Computed values

Task: estimate the r²SCAN+rVV10 result for monoclinic C$_{10}$H$_{12}$Ag$_2$N$_2$O$_6$S$_8$ [P2$_1$/c, #14].
Answer: m*$_{DOS}$ (electrons) 6.6 m_0, N$_c$ at 300 K 4.3e+20 per cm³, energy separation to the next conduction band 0.00 eV, m$_h$* 4.3 m_0, hole DOS effective mass 4.6 m_0 and effective density of states at the valence band edge at 300 K 2.5e+20 per cm³

Task: estimate the r²SCAN+rVV10 with HSE06 band edges result for a Ba$_2$ZrO$_4$(110)/Ta$_2$O$_5$(100) stack.
Answer: hole barrier from Ba$_2$ZrO$_4$ into Ta$_2$O$_5$ 0.59 eV and electron barrier from Ta$_2$O$_5$ into Ba$_2$ZrO$_4$ 0.51 eV

Task: estimate the HISS result for the (110) face of tetragonal ZrMoO$_4$ [I4$_1$/amd, #141] (8.8 Å film).
Answer: surface electron affinity 2.2 eV

Q: What does HSE06 give for rhombohedral SrCO$_3$ [R3m, #160] (-1% uniaxial strain along [1-100])?
A: The volume is 13 Å^3/atom.
In experiments on unstrained SrCO3 (Pnma), the volume is 12.84 Å³/atom (diffraction).

Q: What does PET-OMat-S (machine-learned potential) give for tetragonal WRu$_5$Al$_4$ [P4/mmm, #123]?
A: The second-order elastic constant C$_{44}$ is 120.0 GPa, the ν (Hill average) is 0.302, the polycrystalline longitudinal sound velocity is 5.907 km s⁻¹, the polycrystalline transverse sound velocity is 3.144 km s⁻¹ and the Debye temperature from elastic wave velocities is 435.2 K.

Q: What does r²SCAN+U give for Na2CuFeF7 [Cc]?
A: The shortest Cu–F bond length is 1.89 Å, the shortest Fe–F bond length is 1.92 Å and the shortest Na–F bond length is 2.14 Å.

Q: What does HSE06 give for CoAlF5 [No. 71]?
A: The volume is 12 Å^3/atom.

Q: What does HSE06 give for monoclinic Fr$_3$Mn$_2$Cl$_8$ [C2/m, #12]?
A: The largest unsigned sphere-projected magnetic moment among manganese sites is 4.04 Bohr magnetons.

Task: estimate the r2SCAN result for orthorhombic SrO$_2$ [Pnma, #62] (+1.5% biaxial strain in the (010) plane, other dimensions held).
Answer: theoretical electronic band gap 2.9 eV

Q: What does r2SCAN give for the (0001) face of rhombohedral Th$_2$PdZn$_{16}$ [R3m, #160] (another cut)?
A: The surface energy is 1.2 J m-2.

Q: What does r²SCAN+rVV10 with HSE06 band edges give for the point defect Zr$_{Y}$ in orthorhombic CaYCuTeSe$_2$ [Cmcm, #63] (remark: further charges may be stable)?
A: The emission FWHM at 300 K for hole capture in charge state 0 is 0.29 eV.

Task: estimate the r2SCAN result for Cu2CoSnS4 [I-42m] (at 300 K).
Answer: median MFP of heat-carrying phonons 160 nm, median heat-carrier speed 2.4 km s⁻¹ and median phonon scattering time for heat-carrying modes 66 ps